First-principles data

r²SCAN+rVV10 predicts that tetragonal Si3Ge(112) [diamond structure (110)]/cubic CsBr(110) has an interfacial work of separation of 0.32 J m⁻², a shortest nearest-neighbor distance across the interface of 2.37 Å and an interface dipole Δ of 2.33 eV.
DFT (r2SCAN) gives N_C (next to 4 Si) in trigonal WSi2C3 (P3m1) (1/12 substitution) an energy of substitution of -1.39 eV.
DFT (r2SCAN) gives monoclinic Zr5Co2 (C2/c) a magnetic moment of 0.00 μB per atom.
r²SCAN+rVV10 with HSE06 band edges gives v_O in monoclinic C6H2PO2F5 (P2_1) (Wyckoff position 2a (0.26, 0.17, 0.03)) a trap level Et − Ev (+/0) of 0.51 eV and a trap depth Ec − Et (+/0) of 4.53 eV.
PET-OMAD-S (machine-learned potential) predicts that monoclinic BaWAs3 (C2/m) (at 3 GPa) (remark: without LO-TO splitting) has a highest-frequency Γ mode without LO–TO splitting of 295 cm⁻¹.
DFT (r2SCAN) gives neutral v_O in tetragonal Ba11In6O3 (I4/mcm) (Wyckoff 8e, x = 0.25, y = 0.25, z = 0.25, oxygen-rich growth conditions) an unrelaxed defect formation energy of 6.45 eV.
a photodiode's simulation (drift-diffusion, with HSE06's gap and AMSET on r²SCAN's bands) predicts that cubic BaSrMgTeO6 (F-43m) has a photodiode f_3dB of 7.34 GHz, a bandwidth × quantum efficiency of 7.34 GHz, a photodiode saturation current density of 1458.9 A/cm² and a quantum efficiency η at λ = 213 nm of 100 %.
DFT (r2SCAN) predicts that hexagonal Ni2ZrGe (P6_3/mmc) has a m(Ni) of 0.12 μB.
r²SCAN with HSE06 band edges predicts that v_Er in monoclinic ErMoO4Cl (C2/m) (at the defect's most favorable μ limit) (remark: further charges may be stable) has a defect formation energy at the valence band maximum (q = +1) of 5.60 eV, a defect formation energy at the valence band maximum (q = -1) of 6.68 eV, a defect formation energy at the valence band maximum (q = -2) of 8.51 eV and a defect formation energy at the valence band maximum (q = -3) of 10.76 eV.
r²SCAN+U predicts that rhombohedral calcium manganese oxide (R-3) (calculated at 300 K) has an a-axis phonon thermal conductivity κph of 10 W/m·K, a lattice thermal conductivity κl in the b direction of 10 W/m·K and a c-axis phonon thermal conductivity kph of 7.8 W/m·K. Measurements on CaMnO3 (Pnma) find a thermal conductivity of 4.15 W/(m K) (295 K) and a thermal conductivity of 3.5 W/(m K) (polycrystal, 295 K).
LAK gives InGaO3 (Cmc21) a calculated band gap Eg of 2.59 eV. As measured, InGaO3 (β-Ga2O3 type, C2/m) has a band gap of 3.3 eV (approximate).
DFT (LDA) predicts that monoclinic Hf2WAl2Ga (C2/m) (remark: doubtful: it includes the strain energy of another functional's geometry) has a mixing energy relative to Hf2WAl3 and Hf2WGa3 in the R-3m structure of -6.657 meV/atom.
r²SCAN with spin–orbit coupling gives triclinic C6H3CsN2O6 (P-1) (remark: The holes are so heavy that they may hop rather than move in bands, which the calculation assumes) an intrinsic σ/τ along the most conductive axis at 900 K of 0.00040 ×10¹⁸ per Ω m s, an undoped σ/τ along the second-best conducting axis at 900 K of 0.00019 ×10¹⁸ per Ω m s and an electrical conductivity divided by relaxation time (undoped, third-best conducting axis, 900 K) of 9.7e-05 ×10¹⁸ per Ω m s.
DFT (r2SCAN) predicts that tetragonal SrCuGe3 (I4mm) (keeping the SrPtGe3 lattice) has a mean NN distance of 2.668 Å and a mean Cu-site bond distance (CN = 5) of 2.505 Å.
DFT-PBEsol gives orthorhombic Ba4Pd4Te3Se (Imm2) (ε_biax = +3% in the (010) plane) a cell volume per atom of 28.2 Å³ per atom.
r²SCAN+U+rVV10 gives monoclinic NiC4O4·6H2O (P2_1/c) an electron band mass of 3.60 m_0.